Computed values

Compound	Space group	System	Method	Remark	Formation energy per atom [eV per atom]	measured
CdSe0.371S0.629	F-43m, #216	random solid solution	r2SCAN+rVV10	-	-0.76	-
Co2AsTe2	-	sheet	LDA	doubtful: it includes the strain energy of another functional's geometry	-0.25	-
tetragonal Co2CuAl3 intermetallic	P4/mmm, #123	-	r²SCAN	-	-0.44	-
cubic manganese silicide Mn4Si	Pm-3m, #221	-	r²SCAN	-	0.42	-
tetragonal Zr5IrIn4 intermetallic	P4/mmm, #123	-	PET-OMat-S (machine-learned potential)	-	-0.42	-
monoclinic rubidium thallium cobalt bromide RbTlCo2Br6	C2/c, #15	-	r2SCAN+U+rVV10	-	-0.95	-
Ta3Rh	Pm-3n	-	HSE06	doubtful: it includes the strain energy of another functional's geometry	-0.44	-
V2Ru2CoNiPt2	Pmmm	2 + 2 superlattice	r²SCAN	-	-0.30	-
orthorhombic scandium aluminum silicide ScAlSi	Cmcm, #63	-	rSCAN	-	-0.64	-
tetragonal ordered CdGe0.5Si0.5As2	I-4, #82	-	r2SCAN+rVV10	-	-0.16	-
tetragonal Cu2Au6Zn intermetallic	P42/mnm, #136	-	r²SCAN	-	-0.09	-
triclinic Ca2MgAl2Si3O12	P-1, #2	-	r²SCAN	-	-3.25	-
tetragonal ordered Mg2Si0.5Sn0.5	P4/mmm, #123	-	rMS-RPBEl	-	-0.15	-
tetragonal thallium magnesium telluride Tl4MgTe7	P-421m, #113	-	r2SCAN+rVV10	-	-0.28	-
C6Cl6	P21/c	-	r2SCAN+D3(BJ)	-	-0.16	formation enthalpy = -127.6 kJ/mol (298 K, quoted from CRC Handbook)
NbPd2Au	Pmmn	-	r²SCAN	-	-0.35	-
YPdCuSn	F-43m	-	r²SCAN	-	-0.64	-
MnCoGa	I4mm	-	r²SCAN	-	-0.26	-
BHSe	P63mc	-	HSE06+D3	-	-0.19	-
triclinic WTeCl9	P-1, #2	-	r2SCAN+U+rVV10	-	-0.84	-
Hf2Ti2Cu3	P3m1	-	PBEsol	-	-0.07	-
hexagonal HfZr6In intermetallic	P-6m2, #187	-	PBEsol	-	-0.11	-
rhombohedral Sc4AgCu2Zn intermetallic	R-3m, #166	-	r2SCAN+SOC	-	-0.31	-
PtSi2	C2/m	-	PET-OMat-S (machine-learned potential)	-	-0.35	-